Within PBEsol0, CuK₂P (Cmcm) is found to have a calculated electronic band gap of 2.5 eV. sulvanite-type copper tantalum sulfide (P4̄3m) was studied in PBE, where its volumetric mass density equals 4.85 g/cm³, its formation energy ΔEcp relative to the most competing phases equals -82 meV per atom and its cohesive energy equals 4.49 eV per atom. Within r2SCAN+U, F₈V₃ (R3̄) is found to have a calculated electronic band gap of 0.0 eV. Within r2SCAN, Mg(Li) in lithium aluminide (R3̄m) (under +2% of biaxial strain in the (111) plane, 25% Mg) is found to have a D(E) averaged from about 0.4 eV below to about 0.4 eV above EF of 0.291 states/eV per atom. NaVO₃·H₂O (Pna2₁) was studied in r2SCAN, where its calculated direct band gap equals 3.56 eV. vanadium ditelluride (Pa3̄) was studied in MACE-MPA-0 (machine-learned potential), where its volume equals 26 Å³/atom. In experiments on VTe2 (C2/m), the volume is 24.47 Å³/atom (diffraction). Within r2SCAN, Be₂CoNi (Pmc2₁) is found to have a volumetric mass density of 6.26 g/cm³, a formation energy ΔEcp relative to the most competing phases of 143 meV per atom, a cohesive energy of 4.45 eV per atom and a DOS at EF of 0.36 per eV per atom. Within GW (G0W0@PBE), GaAl2P2Sb (P3m1) is found to have a calculated electronic band gap of 0.6 eV. Sc2MgGa2 (P4/mbm) was studied in PBE, where its magnetic moment equals 0.0 μB/atom. AlAs₂Ga₂Sb (I4̄m2) was studied in PET-OMAD-S (machine-learned potential), where its C44 equals 43.90 GPa, its Poisson's ratio νH in the Hill approximation equals 0.261, its empirically predicted hardness HV equals 4.995 GPa, its longitudinal sound speed in the polycrystalline material equals 4.557 km/s, its shear sound speed (polycrystalline) equals 2.593 km/s and its θD from elastic constants equals 294.9 K. chromium(III) fluoride (R3̄c) was studied in r2SCAN+U, where its shear modulus equals 46.8 GPa and its E equals 103 GPa. Within r2SCAN+rVV10, EuIn₂O₄ (Fd3̄m) is found to have a magnetic moment of 0.0 μB/atom. Within r2SCAN, rock-salt lanthanum arsenide (Fm3̄m) is found to have a volumetric mass density of 5.96 g/cm³, a cohesive energy of 5.24 eV per atom and a DOS at EF of 0.00 per eV per atom. As measured, LaAs (Fm-3m) has a cohesive energy of 5.384 eV per atom (heats of formation). Co₂Cs₃O₅ (P2₁2₁2₁) was studied in HSE06, where its heat of formation equals -1.3 eV per atom. beta′-AlNi₂Ti was studied in PBE, where its heat of formation equals -0.6 eV per atom. CuAu-ordered AlGaAs2 (P-4m2) was studied in PBEsol, where its volume equals 23 Å³/atom. Within HSE06, chromium trioxide (Ama2) is found to have a calculated direct band gap of 4.04 eV and a volumetric mass density of 2.32 g/cm³. When CrO3 (orthorhombic, Ama2) is measured, the density is 2.81 g/cm³. A two-dimensional crystal of BrPPt (P3m1) (2 layers) was studied in PBE+D3(BJ) (remark: doubtful), where its surface ionization potential (IP) equals 5.2 eV. Within r2SCAN, GdNaO₆Ti₂ (Pmn2₁) (remark: the magnetic order is undecided) is found to have a magnetic moment of 0.7 μB/atom. Within r2SCAN, B₆TaW (R3m) is found to have a volumetric mass density of 9.43 g/cm³, a formation energy ΔEcp relative to the most competing phases of 48 meV per atom, a cohesive energy of 7.04 eV per atom and a DOS at EF of 0.16 per eV per atom. Within WC, LaPbSn₂ (P4/mmm) is found to have a bulk modulus B of 60 GPa. Within HSE06, I₂PtRa₂ (Pnma) is found to have a calculated direct band gap of 2.49 eV. AgBaFSe (P4/nmm) was studied in HSE06, where its calculated electronic band gap equals 2.3 eV. Within LDA, ScAlN2 (R3m) (remark: doubtful: the k-points may have missed a band edge, or a crossing of bands) is found to have a CBM effective mass of 1.49 m₀.